DFT results

compound; symmetry; method; result; experiment
CrTa4NbB6; P2/m; PBEsol+DMFT; Sommerfeld coefficient γ 9.50 mJ/(mol K²); -
LuNiSi2; Cmcm; r2SCAN meta-GGA; "energy above the ground-state hull 0.0 meV atom⁻¹; cohesive energy 5.39 eV atom⁻¹; DOS at EF 0.31 per eV per atom; γ_band 2.96 mJ/(mol K²); volumetric mass density 7.81 g/cm^3"; -
TiSe2 (titanium diselenide); R3m, #160; PBEsol+DMFT; Sommerfeld coefficient γ 1.473 mJ/(mol K²); -
La2MgAg4Ga3; P-4m2, #115; r2SCAN meta-GGA; "energy above the ground-state hull 93 meV atom⁻¹; cohesive energy 3.34 eV atom⁻¹; DOS at EF 0.69 per eV per atom; γ_band 16.2 mJ/(mol K²); volumetric mass density 7.20 g/cm^3"; -
zircon-type yttrium orthovanadate (YVO4); -; r²SCAN+rVV10, harmonic, at constant volume; CV(298 K) from r2SCAN harmonic phonons 110.4 J/(mol K); heat capacity = 104 J/(mol K) (single crystal, 300 K)
CoGa2S4; I-42m; r2SCAN meta-GGA; "heat capacity at constant volume (50 K) 35.7 J/(mol K); heat capacity at constant volume (100 K) 82.6 J/(mol K); heat capacity at constant volume (200 K) 135.8 J/(mol K); heat capacity at constant volume (298 K) 154.7 J/(mol K); heat capacity at constant volume (600 K) 169.4 J/(mol K); heat capacity at constant volume (1000 K) 172.9 J/(mol K)"; -
Sc2FeAl4Ge2; I4/mmm; PBEsol+DMFT; Sommerfeld coefficient γ 10.458 mJ/(mol K²); -
Zr3GeO8; I-42m, #121; r2SCAN meta-GGA; "entropy of lattice vibrations at 50 K 8 J/(mol K); entropy of lattice vibrations at 100 K 42 J/(mol K); entropy of lattice vibrations at 200 K 126 J/(mol K); entropy of lattice vibrations at 298 K 204 J/(mol K); entropy of lattice vibrations at 600 K 379 J/(mol K); entropy of lattice vibrations at 1000 K 524 J/(mol K)"; -
C40 chromium disilicide (CrSi2); P6222, #180; r2SCAN meta-GGA; "average atomic volume at 300 K 11.69 Å³/atom; ρ(300 K) 5.12 g/cm^3; bulk modulus K0 in the static approximation 216 GPa; B(0 K) 211 GPa; B(300 K) 208 GPa; Cp(300 K) 61.2 J/(mol K)"; volume = 12.02 Å³/atom (diffraction), density = 5 g/cm³ (300 K), bulk modulus = 172 GPa (single crystal), heat capacity = 58.8 J/(mol K) (298 K)
Ni2Pt9In; P4/mmm, #123; r2SCAN meta-GGA; "energy above the ground-state hull 24 meV atom⁻¹; cohesive energy 5.42 eV atom⁻¹; DOS at EF 1.06 per eV per atom; γ_band 29.9 mJ/(mol K²); volumetric mass density 18.44 g/cm^3; formation energy with SOC -0.169 eV atom⁻¹"; -
CdCo2AsP; I4mm; PBEsol+DMFT; Sommerfeld coefficient γ 13.480 mJ/(mol K²); -
Y6Mg23Ga; Fm-3m, #225; r2SCAN meta-GGA; "energy above the ground-state hull 0.0 meV atom⁻¹; cohesive energy 2.36 eV atom⁻¹; DOS at EF 0.48 per eV per atom; γ_band 34.2 mJ/(mol K²); volumetric mass density 2.63 g/cm^3"; -